Simulation summary

* B2 rhodium aluminide in Pm-3m, no. 221: GGA-PBEsol mean atomic volume 13.1 Å³ per atom
* löllingite-type ruthenium diarsenide, +1% biaxial strain in the (001) plane: GGA-PBEsol unit cell dimension a 5.486 Å, b lattice parameter 6.233 Å, unit-cell parameter c 2.951 Å, ρ 8.259 g cm⁻³, mean nearest-neighbour distance 2.458 Å, shortest Ru–neighbor distance in the first coordination shell 2.458 Å [measured: RuAs2 (Pnnm): a = 5.41, b = 6.17 Å (on the paper's own axes); unstrained RuAs2 (anduoite (marcasite type), Pnnm): density 8.25 g/cm³]